Simulation summary

With DFT-r2SCAN, we obtain for Ga₃RuZr₂ [#194] a net spin moment of 0.12 μB/atom.
With DFT-r2SCAN, we obtain for chromium(III) sulfide [#163] (remark: without LO-TO splitting) a highest-frequency Γ mode without LO–TO splitting of 389 1/cm. In experiments on Cr2S3 (R-3), the highest zone-centre phonon is 363.5 cm⁻¹ (powder, Raman).
With DFT-r2SCAN, we obtain for CaMnOSe [#36] a 3d orbital population per Mn atom (occupied states) of 5.3, a Mn 3d-band center vs. VBM (occupied states) of -2.14 eV, a 2p orbital population per O atom (occupied states) of 5.3, an O 2p-band center vs. VBM (occupied states) of -3.68 eV, a 4p orbital population per Se atom (occupied states) of 5.3 and a Se 4p-band center vs. VBM (occupied states) of -2.42 eV.
With r2SCAN+rVV10 shifted to the HSE06 gap, we obtain for Pb6MoO6(BO3)2 [Cmcm] a refractive index along the a axis at 589 nm of 2.28, a RI at 589 nm (along b) of 2.26 and a refractive index at 589 nm for light polarized along c of 2.26.